Computed values

Formula, Space group, Case, measured, Method, Remark, Result
ordered In₀.₂₅Ga₀.₅Al₀.₂₅As, No. 38, -, -, AM05, -, energy of mixing from In3AlAs4 and Ga3AlAs4 in the Amm2 structure 15.21 meV/atom
BaFeMo2O8, C2/m, -, -, r²SCAN+U, -, magnetisation 0.23 T
perovskite RbMnF3, Pm-3m, -, a = 4.25 Å, PBE+D3, -, lattice constant a 4.274 Å
Ag₂GaBS₄, No. 82, -, -, DFT-r2SCAN, -, mean phonon frequency (Ag) 72 cm-1; mean phonon frequency (Ga) 179 cm-1; mean phonon frequency (B) 552 cm-1; mean phonon frequency (S) 281 cm-1
PbAc₂Br₈, No. 12, -, -, r²SCAN+rVV10, -, energy above hull 57 meV/atom; cohesive energy 4.03 eV/atom; density 5.75 g/cm³; formation energy with spin-orbit coupling -1.940 eV/atom
Sr₂RhN, No. 123, -, -, r²SCAN+rVV10, -, reflectance (450 nm) 46 %; reflectance (550 nm) 50 %; reflectance (633 nm) 48 %; reflectance (650 nm) 48 %
K₃AsSe₃, No. 198, -, -, "AMSET without the carriers' screening of phonons (r²SCAN's bands fitted to HSE06's, with spin-orbit coupling)", -, mobility of holes at 600 K by AMSET 0.0 cm²/(V s); peak power factor with holes at 600 K by AMSET 0.3 μW/(cm K²); Seebeck coefficient with 10¹⁹ holes per cm³ at 600 K by AMSET 555 μV/K; peak figure of merit with holes at 600 K for an assumed lattice 0.02; mobility of holes at 600 K by AMSET along the second-best axis 0.0 cm²/(V s); rate at which polar phonons scatter holes in the pure crystal at 600 K 1347.7 per ps
PrPd2Si, Pnma, -, -, DFT-r2SCAN, -, resistivity times mean free path along worst axis 57.7 ×10⁻¹⁶ Ω m²
Hf2Rh3Ga, P-3m1, -, -, DFT-r2SCAN, -, nearest neighbours (Rh–Ga) 2.66 Å; nearest neighbours (Hf–Rh) 2.67 Å
Ca₄RuN₄, No. 2, -, -, r²SCAN shifted to the HSE06 gap, -, refractive index at 589 nm (at 58° from a) 2.32; refractive index at 589 nm (at 11° from b) 2.92; refractive index at 589 nm (at 29° from c) 2.99
hexagonal Y₂O₃, No. 164, "O vacancy (V(O)), site 1a at 0 0 0, in the growth that favours it most", -, r²SCAN with HSE06 band edges, further charges may be stable, formation energy with Fermi level in mid gap -2.55 eV
Li₄CuNpO₆, No. 5, -, -, DFT-r2SCAN, -, "sizes of spin moments (with spin-orbit coupling, Cu) 0.64 μB; sizes of spin moments (with spin-orbit coupling, Np) 0.93 μB"
4H-SiC, -, B-Si pair (B(C)–Si(C)), -, DFT-r2SCAN, at or just beyond a band edge in HSE06, transition level above valence band (+2/+1) -0.34 eV
YZr₂N₃, No. 164, -, -, DFT-r2SCAN, -, plasma frequency 6.07 eV; rms Fermi velocity 8.21 ×10⁵ m/s; resistivity times mean free path 11.5 ×10⁻¹⁶ Ω m²; lowest plasma frequency 5.39 eV; highest plasma frequency 6.38 eV; resistivity times mean free path along best axis 10.3 ×10⁻¹⁶ Ω m²
Nb₂Se (001)/BaMg₂P₂ (10-11) interface, -, -, -, r²SCAN+rVV10, this method failed a lab check: work of separation, work of separation 0.882 J/m²
DyFeGe₂O₇, No. 12, -, -, r²SCAN+U, -, nearest neighbours (Ge–O) 1.72 Å; nearest neighbours (Fe–O) 1.97 Å; nearest neighbours (Dy–O) 2.22 Å
SnTaO3, C2, -, -, DFT-r2SCAN, -, density 6.91 g/cm³; energy above competing phases 108 meV/atom; cohesive energy 6.31 eV/atom; states at Fermi level 0.01 per eV per atom
RbCuCl2, R-3m, -, -, r²SCAN+rVV10, -, mean Bader basin volume (Rb) 28.7 Å³; mean Bader basin volume (Cu) 25.0 Å³; mean Bader basin volume (Cl) 36.3 Å³
LiNi₂P₂, No. 139, spin-orbit: if heavy, -, "phonons alone in r²SCAN, at 300 K", -, "phonon-limited resistivity at 300 K in r2SCAN, with any correction for spin-orbit coupling 20.83 μΩ cm; mean free path of electrons at 300 K in r2SCAN, with any correction for spin-orbit coupling 6.4 nm"
Ca(OH)2 on MoSTe, -, -, -, r²SCAN+rVV10 with HSE06 band edges, this method failed a lab check: barrier for holes, hole barrier from the lower sheet into the upper 1.45 eV
monoclinic Cu2SiS3, Cc, "Si on Cu's site, site 4a at 0 0.09 0, in the growth that favours it most", -, r²SCAN with HSE06 band edges, further charges may be stable, formation energy with Fermi level at valence band top (charge +3) 1.15 eV; formation energy with Fermi level at valence band top (charge +2) 1.55 eV; formation energy with Fermi level at valence band top (charge +1) 1.87 eV; formation energy with Fermi level at valence band top (charge 0) 3.32 eV; formation energy with Fermi level at valence band top (charge -1) 4.75 eV
ordered Ta₀.₅Nb₀.₅W, No. 225, -, -, PBEsol+DMFT, -, largest lasting moment of a d shell in the paramagnet 0.033 μB; largest instantaneous moment of a d shell 1.700 μB; mass enhancement of the quasiparticles 1.016
Rh₃Ga, No. 139, -, -, DFT-r2SCAN, -, volume 14 Å³ per atom
Ru2Co3Ni, Pm, at 1.5 GPa, -, DFT-r2SCAN, -, volume 12 Å³ per atom